Within r2SCAN+rVV10, TlBiGeS3 (P21/m) is found to have an atomic volume of 26 Å³/atom.

Within DFT (r2SCAN), YZn12 (I4/mmm) is found to have an atomic volume of 15 Å³/atom. In experiments on it, the volume is 15.73 Å³/atom (diffraction).

Within DFT (r2SCAN), K3RbCl4F4 (Amm2) is found to have an atomic volume of 23 Å³/atom.

Ra2Cu(PO4)2 (C2/m) was studied in DFT (r2SCAN), where its atomic volume equals 17 Å³/atom.

ScCuIn5 (P4/mmm) was studied in DFT (r2SCAN), where its atomic volume equals 22 Å³/atom.

Within DFT (r2SCAN), PbSe2 (I4/mcm) is found to have an atomic volume of 27 Å³/atom.

Y3PdAl3Ge2 (P-62m) was studied in DFT (r2SCAN), where its atomic volume equals 20 Å³/atom.

Within DFT (r2SCAN), HgCdSTe (R3m) is found to have an atomic volume of 31 Å³/atom.

Within DFT (r2SCAN), BaPbO2 (P21/c) is found to have an atomic volume of 20 Å³/atom.

AuSbS3 (P21/m) was studied in r2SCAN+rVV10, where its atomic volume equals 23 Å³/atom.

Within DFT (r2SCAN), α-plumbic oxide (under 6 GPa pressure) is found to have an atomic volume of 13 Å³/atom. Experimentally, PbO2 (Pbcn) at ambient pressure has a volume of 13.49 Å³/atom (diffraction).

Within DFT (LDA), In2Ga2NSb3 (P3m1) is found to have an atomic volume of 26 Å³/atom.

Within DFT (r2SCAN), MgHf3N (Cmcm) is found to have an atomic volume of 18 Å³/atom.

Within DFT (r2SCAN), LaMnAs2 (I4/mmm) is found to have an atomic volume of 22 Å³/atom.

Sc2S2Te (R3m) was studied in DFT (LDA), where its atomic volume equals 22 Å³/atom.

Within DFT (r2SCAN), Sc5Pt4Zn (P4/mmm) is found to have an atomic volume of 18 Å³/atom.

Within DFT (r2SCAN), Mn2Pt (I41/amd) is found to have an atomic volume of 15 Å³/atom.

NaPtPaS3 (Cmcm) was studied in DFT (r2SCAN), where its atomic volume equals 22 Å³/atom.

NaPbMgCl6 (P-31c) was studied in r2SCAN+rVV10, where its atomic volume equals 26 Å³/atom.

Within r2SCAN+rVV10, RbGaBr4 (Pnma) is found to have an atomic volume of 35 Å³/atom.

Y3BO3N2 (Pmmm) was studied in DFT (r2SCAN), where its atomic volume equals 17 Å³/atom.

Within r2SCAN+U, Li2MgCoCl6 (R3) is found to have an atomic volume of 19 Å³/atom.

Within DFT (r2SCAN), Sr2ZnTaO6 (C2/m) is found to have an atomic volume of 13 Å³/atom.

rocksalt zirconium(III) nitride (+3% isotropic strain within the (111) plane) was studied in DFT (r2SCAN), where its atomic volume equals 12 Å³/atom. As measured, unstrained ZrN (Fm-3m) has a volume of 11.99 Å³/atom (diffraction).

SnZnSSe (P3m1) (+2% isotropic strain within the (0001) plane) was studied in r2SCAN+rVV10, where its atomic volume equals 26 Å³/atom.

Within r2SCAN+rVV10, Cs3TlIn2I6 (C2/m) is found to have an atomic volume of 49 Å³/atom.

WMo4Si3 (I4/mcm) was studied in DFT (LDA), where its atomic volume equals 14 Å³/atom.

Pd2ZnAl2 (P4/mbm) was studied in DFT (r2SCAN), where its atomic volume equals 15 Å³/atom.

Within AM05, cubic strontium tin oxide is found to have an atomic volume of 14 Å³/atom. In experiments on SrSnO3 (Pnma), the volume is 13.07 Å³/atom (diffraction).

Hf3Zr3Ru4Ir2 (P4/mmm) (1/1 SL) was studied in HSE12s, where its atomic volume equals 17 Å³/atom.

Within DFT (r2SCAN), Mo5Pt3 (Cmmm) is found to have an atomic volume of 15 Å³/atom.

Cu6CoMo4O16 (F-43m) was studied in r2SCAN+U, where its atomic volume equals 51 Å³/atom.